Calculated properties

crystal	space group	system	observed	functional	remark	result
WTaAs₂	Imm2	-	-	PET-OMAD-S (machine-learned potential)	-	lowest optical phonon at the zone centre (negative if imaginary) 116.0 cm⁻¹; mean linear thermal expansion coefficient at 300 K 6.877 10⁻⁶/K; mean Grüneisen parameter at 300 K 1.694; heat capacity at constant pressure at 300 K 93.76 J/(mol K); entropy at 298.15 K 126.36 J/(mol K)
ordered Mg₂Ge₀.₅Sn₀.₅	R3̄m	-	-	DFT (r2SCAN)	-	entropy at 298.15 K 93.72 J/(mol K)
amorphous Se₅₄Sb₃₄Ge₁₂	-	-	-	r2SCAN+rVV10	a learned potential made the glass	vibrational entropy at 300 K 5.28 k_B per atom; zero-point energy 23.1 meV/atom
Pt₂LaP₂	I4/mmm	-	-	DFT (r2SCAN)	-	energy above hull 83 meV/atom; cohesive energy 5.56 eV/atom; states at Fermi level 0.17 per eV per atom; unenhanced Sommerfeld coefficient 2.00 mJ/(mol K²); density 10.9 g/cm³; formation energy with spin-orbit coupling -1.129 eV/atom
Sn₂SiS₄	P2₁/c	-	-	r2SCAN+rVV10	-	vibrational entropy (50 K) 38.5 J/(mol K); vibrational entropy (100 K) 91.0 J/(mol K); vibrational entropy (200 K) 173.6 J/(mol K); vibrational entropy (298 K) 232.4 J/(mol K); vibrational entropy (600 K) 347.2 J/(mol K); vibrational entropy (1000 K) 434.7 J/(mol K)
ScCoGa5	P4/mmm	-	-	PBEsol+DMFT	-	electronic heat capacity coefficient γ 5.124 mJ/(mol K²)
MnAsTe₄	P2/m	-	-	r2SCAN+rVV10	-	energy above hull 62 meV/atom; cohesive energy 2.90 eV/atom; states at Fermi level 0.53 per eV per atom; unenhanced Sommerfeld coefficient 7.50 mJ/(mol K²); density 6.40 g/cm³; formation energy with spin-orbit coupling -0.152 eV/atom
Ga₂Au₂MgCa	P3̄m1	-	-	DFT (r2SCAN)	-	energy above hull 1 meV/atom; cohesive energy 3.35 eV/atom; states at Fermi level 0.34 per eV per atom; unenhanced Sommerfeld coefficient 4.86 mJ/(mol K²); density 8.25 g/cm³; formation energy with spin-orbit coupling -0.647 eV/atom
SnIrY	Pnma	-	-	DFT (r2SCAN)	-	isochoric heat capacity (50 K) 30.9 J/(mol K); isochoric heat capacity (100 K) 56.7 J/(mol K); isochoric heat capacity (200 K) 69.6 J/(mol K); isochoric heat capacity (298 K) 72.3 J/(mol K); isochoric heat capacity (600 K) 74.1 J/(mol K); isochoric heat capacity (1000 K) 74.7 J/(mol K)
MnRbBr₃	P6₃cm	-	-	r2SCAN+U+rVV10, quasi-harmonic to first order, at constant pressure, with the electrons' part, if any	-	heat capacity at constant pressure at 300 K by r2SCAN+U 127.5 J/(mol K)
KBa5Po(BO3)3	I4/mcm	-	-	r2SCAN, harmonic, at constant volume	-	harmonic heat capacity at 298 K by r2SCAN 359 J/(mol K)
Ca3Au4Sb2	C2/m	-	-	DFT (r2SCAN)	-	energy above hull 23 meV/atom; cohesive energy 3.63 eV/atom; states at Fermi level 0.23 per eV per atom; unenhanced Sommerfeld coefficient 4.86 mJ/(mol K²); density 8.69 g/cm³; formation energy with spin-orbit coupling -0.851 eV/atom
MoCaN₃	C2/m	-	-	DFT (r2SCAN)	-	vibrational entropy (50 K) 4.5 J/(mol K); vibrational entropy (100 K) 21.0 J/(mol K); vibrational entropy (200 K) 59.0 J/(mol K); vibrational entropy (298 K) 91.5 J/(mol K); vibrational entropy (600 K) 164.0 J/(mol K); vibrational entropy (1000 K) 224.0 J/(mol K)
Ni₂NbSi₂	I4/mmm	-	-	PBEsol+DMFT	-	electronic heat capacity coefficient γ 5.755 mJ/(mol K²)
CaAg2O4	I41/a	-	-	DFT (r2SCAN)	-	isochoric heat capacity (50 K) 21.0 J/(mol K); isochoric heat capacity (100 K) 58.8 J/(mol K); isochoric heat capacity (200 K) 111.3 J/(mol K); isochoric heat capacity (298 K) 137.9 J/(mol K); isochoric heat capacity (600 K) 163.8 J/(mol K); isochoric heat capacity (1000 K) 170.8 J/(mol K)
amorphous S₄₂Te₃₈Ge₂₀	-	-	-	r2SCAN+rVV10	a learned potential made the glass; the alloy has partly unmixed	vibrational entropy at 300 K 4.67 k_B per atom; zero-point energy 32.5 meV/atom
3R-NbSe₂	-	-	NbSe2 (P63/mmc): Sommerfeld coefficient 20.49 mJ/(mol K²)	PBEsol+DMFT	-	electronic heat capacity coefficient γ 7.929 mJ/(mol K²)
Cu₁₀Sn₃ with Au substituted for 2 of the 20 Cu atoms	-	-	-	DFT (r2SCAN)	-	volume change on forming from the elements -8.09 %; heat of formation -0.00864 eV/atom; energy above competing phases 0.039 eV/atom
Mn₅Na₄O₁₂	C2	element: O	-	harmonic phonons in HSE06 (as a correction to r2SCAN's, with PBEsol+U's Born charges)	-	ratio of the lowest phonon gap's upper edge to its lower (1 if there is no gap) by HSE06 1; zero-point energy by HSE06 72.9 meV per atom; vibrational entropy at 298 K by HSE06 349 J/(mol K); harmonic heat capacity at 298 K by HSE06 384 J/(mol K); mean frequency of O's phonons by HSE06 479 cm⁻¹; mean force constant of O by HSE06 238 N/m
AuPt₂Ru	R3̄m	-	-	DFT (r2SCAN)	-	energy above hull 81 meV/atom; cohesive energy 5.21 eV/atom; states at Fermi level 1.06 per eV per atom; unenhanced Sommerfeld coefficient 9.96 mJ/(mol K²); density 18.58 g/cm³; formation energy with spin-orbit coupling 0.059 eV/atom
Al₃PdBa	I4mm	-	-	DFT (r2SCAN)	-	energy above hull 76 meV/atom; cohesive energy 3.88 eV/atom; states at Fermi level 0.45 per eV per atom; unenhanced Sommerfeld coefficient 5.35 mJ/(mol K²); density 4.81 g/cm³
BiNbZr	Fmmm	-	-	PBEsol+DMFT	-	electronic heat capacity coefficient γ 4.089 mJ/(mol K²)
Al₃Ti	Pmmm	-	Al3Ti (I4/mmm): linear thermal expansion coefficient 13.5 10⁻⁶/K; Al3Ti (I4/mmm): heat capacity 98.38 J/(mol K) (298 K), standard entropy 94.56 J/(mol K) (298 K)	DFT-PBEsol	-	lowest optical phonon at the zone centre (negative if imaginary) 105.4 cm⁻¹; mean linear thermal expansion coefficient at 300 K 11.93 10⁻⁶/K; mean Grüneisen parameter at 300 K 1.560; heat capacity at constant pressure at 300 K 92.28 J/(mol K); entropy at 298.15 K 98.60 J/(mol K)
LaRuGa4	Pmma	-	-	DFT (r2SCAN)	-	energy above hull 48 meV/atom; cohesive energy 4.18 eV/atom; states at Fermi level 0.38 per eV per atom; unenhanced Sommerfeld coefficient 5.34 mJ/(mol K²); density 7.56 g/cm³
Al₂S₃	Cc	-	Al2S3 (P61): standard entropy 116.9 J/(mol K) (298.15 K, evaluated compilation)	DFT (r2SCAN)	-	vibrational entropy (50 K) 9.0 J/(mol K); vibrational entropy (100 K) 32.0 J/(mol K); vibrational entropy (200 K) 79.5 J/(mol K); vibrational entropy (298 K) 118.0 J/(mol K); vibrational entropy (600 K) 196.5 J/(mol K); vibrational entropy (1000 K) 258.5 J/(mol K)
Ga₂Au₂Pd	C2/m	-	-	DFT (r2SCAN)	-	energy above hull 103 meV/atom; cohesive energy 3.58 eV/atom; states at Fermi level 0.23 per eV per atom; unenhanced Sommerfeld coefficient 2.75 mJ/(mol K²); density 13.09 g/cm³; formation energy with spin-orbit coupling -0.260 eV/atom
NaCl-type SrTe	-	-	-	r2SCAN+rVV10	-	vibrational entropy (50 K) 15.4 J/(mol K); vibrational entropy (100 K) 40.0 J/(mol K); vibrational entropy (200 K) 71.4 J/(mol K); vibrational entropy (298 K) 90.6 J/(mol K); vibrational entropy (600 K) 125.2 J/(mol K); vibrational entropy (1000 K) 150.6 J/(mol K)
Fe₃W₂As	P6₃/mmc	in the W₂Fe₃P lattice	-	PBEsol+DMFT	-	electronic heat capacity coefficient γ 29.736 mJ/(mol K²)
FeB-type MnB	Pnma	+1% (100) biaxial strain	unstrained MnB (Pnma): Sommerfeld coefficient 5.48 mJ/(mol K²)	PBEsol+DMFT	-	electronic heat capacity coefficient γ 21.84 mJ/(mol K²)
RhTi₇	Im3̄m	-	-	r2SCAN, harmonic, at constant volume	-	harmonic heat capacity at 298 K by r2SCAN 188.0 J/(mol K)
Pt5Sb2	Cmcm	-	-	DFT (r2SCAN)	-	energy above hull 0.0 meV/atom; cohesive energy 5.09 eV/atom; states at Fermi level 0.54 per eV per atom; unenhanced Sommerfeld coefficient 8.96 mJ/(mol K²); density 15.98 g/cm³; formation energy with spin-orbit coupling -0.262 eV/atom
Sn₄NiY₂	Amm2	-	-	DFT (r2SCAN)	-	energy above hull 27 meV/atom; cohesive energy 4.30 eV/atom; states at Fermi level 0.37 per eV per atom; unenhanced Sommerfeld coefficient 6.09 mJ/(mol K²); density 7.06 g/cm³; formation energy with spin-orbit coupling -0.590 eV/atom